{"formula": "VNiMg14O16", "sg": "P4/mmm, no. 123", "case": "evaluated at temperature T = 600 K", "xc": "r2SCAN+U", "50% thermal conductivity accumulation frequency at 100 nm grain size [cm⁻¹]": 159, "90% thermal conductivity accumulation frequency at 100 nm grain size [cm⁻¹]": 384}
{"formula": "wolframite-type TaScO4", "case": "Ti_Ta", "xc": "r2SCAN with HSE06 band edges", "remark": "further charges may be stable", "N_unpaired (q = +3)": 0.00, "N_unpaired (q = +1)": 0.00, "N_unpaired (q = 0)": 1, "N_unpaired (q = -1)": 0.00, "N_unpaired (q = -2)": 1}
{"formula": "Zn3Zr3C", "sg": "Fd-3m, no. 227", "xc": "r2SCAN", "relative volume increase due to zero-point motion [% of volume]": 0.45, "equilibrium volume at room temperature [A^3/atom]": 16.31, "density ρ at room temperature [g/cm3]": 7.01, "static-lattice bulk modulus [GPa]": 132, "inverse compressibility at 0 K [GPa]": 130, "inverse compressibility at room temperature [GPa]": 127}
{"formula": "Bi4Se2S", "sg": "R-3m", "case": "at 4.5 GPa", "xc": "GFN1-xTB (tight binding)", "volume [A^3/atom]": 25.3}
{"formula": "Cu on BP(001)", "xc": "r2SCAN", "specific interfacial energy [J m⁻²]": 1.35}
{"formula": "SnPd2SrSi", "sg": "P4/nmm, no. 129", "xc": "r2SCAN", "bulk modulus B0 [GPa]": 93}
{"formula": "Sc2TeSe2", "sg": "Immm", "case": "neutral Sc vacancy, Sc-rich", "xc": "r2SCAN+rVV10", "formation energy of the unrelaxed defect [eV]": 6.70}
{"formula": "C3H4AgN3", "sg": "Pna21, no. 33", "xc": "r2SCAN", "remark": "signs depend on the cell's orientation", "SHG coefficient d31 [pm/V]": -1.20, "SHG coefficient d32 [pm/V]": 0.70, "SHG coefficient d33 [pm/V]": 0.19}
{"formula": "AlPt2Sr2", "sg": "Immm, no. 71", "xc": "r2SCAN", "real permittivity ε′ at 633 nm": -4.0, "imaginary part of the dielectric function at 633 nm": 10}
{"formula": "GaMnBa2Te5", "sg": "Cmc21, no. 36", "xc": "r2SCAN+rVV10", "number of electrons in occupied 4p states per Ga atom": 1.9, "number of electrons in occupied 5s states per Te atom": 1.8, "occupied Te 5s band center relative to the Fermi level [eV]": -10.49, "number of electrons in occupied 5p states per Te atom": 4.8, "occupied Te 5p band center relative to the Fermi level [eV]": -1.93}
{"formula": "GaSbO4", "sg": "I41md, no. 109", "xc": "r2SCAN", "rate of change of the band gap with pressure [meV/GPa]": 48.6, "calculated dE_g/d ln V [eV]": -10.3, "calculated direct band gap deformation potential ∂Eg,dir/∂ln V [eV]": -10.3, "modulus of hydrostatic compression [GPa]": 211}
{"formula": "Cs3SO4F", "sg": "P-43m, no. 215", "xc": "SevenNet-l3i5 (machine-learned potential)", "Voigt–Reuss–Hill shear modulus [GPa]": 11.50, "E_Hill [GPa]": 29.69, "elastic constant C11 [GPa]": 37.91, "elastic constant C12 [GPa]": 16.54, "elastic constant C44 [GPa]": 12.07, "Poisson's ratio from the Hill-averaged bulk and shear moduli": 0.291}
{"formula": "TbPm2K3S6", "sg": "C2/m, no. 12", "xc": "r2SCAN+rVV10 shifted to the HSE06 gap", "static index of refraction (electronic only)": 2.17, "high-frequency dielectric constant ε∞": 4.71, "n(589 nm)": 2.28, "optical birefringence (λ → ∞)": 0.114, "refractive-index anisotropy at 589 nm": 0.145, "Abbe coefficient": 14}
{"formula": "AgGa2VO6", "sg": "C2/c", "xc": "r2SCAN + spin-orbit coupling", "VB spin splitting [meV]": 0.00, "spin-splitting coefficient αVB [eV Å]": 0.00, "spin-orbit-induced spin splitting in the conduction band [meV]": 0.00, "spin-splitting parameter α of the conduction band [eV Å]": 0.00}
{"formula": "BaMnCl5", "sg": "Cc", "xc": "r2SCAN+U+rVV10 shifted to the HSE06 gap", "refractive index at 8° from [001] at a wavelength of 589 nm": 1.87, "n (λ = 589 nm, E nearly ⊥ bc)": 2.23, "RI at 589 nm (along b)": 2.24}
{"formula": "CuBSeS", "sg": "Cc, no. 9", "xc": "r2SCAN", "Fröhlich effective mass for holes [m₀]": 0.54, "electron effective mass in the Fröhlich model [m₀]": 0.45}
{"formula": "RuFe3Y2(0001) surface", "sg": "R-3m, no. 166", "xc": "r2SCAN", "surface formation energy [J m⁻²]": 1.74}
{"formula": "AlCoLi4O6", "sg": "C2, no. 5", "xc": "r2SCAN+U", "magnitude of the Al quadrupole coupling constant [MHz]": 1.17, "highest ν_NQR(Al) [MHz]": 0.349}
{"formula": "D022 Al3Ta", "case": "(001) in-plane biaxial strain of +1%", "expt.": "unstrained Al3Ta (I4/mmm): volume 15.75 Å³/atom (293 K, diffraction)", "xc": "MACE-MPA-0 (machine-learned potential)", "volume [A^3/atom]": 15.5}
{"formula": "ordered GaTe0.25S0.75", "sg": "Pm, no. 6", "case": "P1 site ordering, fraction of unlike pairs = 39%", "xc": "SevenNet-0+D3(BJ) (machine-learned potential)", "E_f [eV/atom]": -0.60}
{"formula": "Ho4Ba3O9", "sg": "R32, no. 155", "xc": "r2SCAN", "frequency of the strongest Raman-active phonon [cm⁻¹]": 323, "directionally averaged high-frequency permittivity": 3.93}
{"formula": "Nb2Fe2La3Sr2P2N7", "sg": "I4/mmm, no. 139", "xc": "r2SCAN", "theoretical density [g/cm3]": 5.86, "cohesive energy of the solid [eV/atom]": 5.60, "electronic density of states at the Fermi level N(EF) [per eV per atom]": 0.028}
{"formula": "AlY3N", "sg": "Pm-3m, no. 221", "xc": "r2SCAN", "theoretical density [g/cm3]": 4.71, "E_hull (compound itself excluded from the hull) [meV per atom]": -74, "cohesive energy of the solid [eV/atom]": 5.21, "electronic density of states at the Fermi level N(EF) [per eV per atom]": 0.40}
{"formula": "FeCuP", "sg": "P4/nmm", "xc": "HSE06", "calculated band gap Eg [eV]": 0.00}